Calculated properties

DFT-PBEsol predicts that cubic lanthanum dihydride has a V/N of 14.6 Å³ per atom. When it is measured, the volume is 15.09 Å³/atom (diffraction). DFT-r2SCAN gives S5Y4 [I4/m] a V/N of 23.2 Å³ per atom.